What is the electron affinity of radon? It is zero or negative, since the atom doesn't bind an extra electron.

The element tin has an electron affinity of 1.11 eV.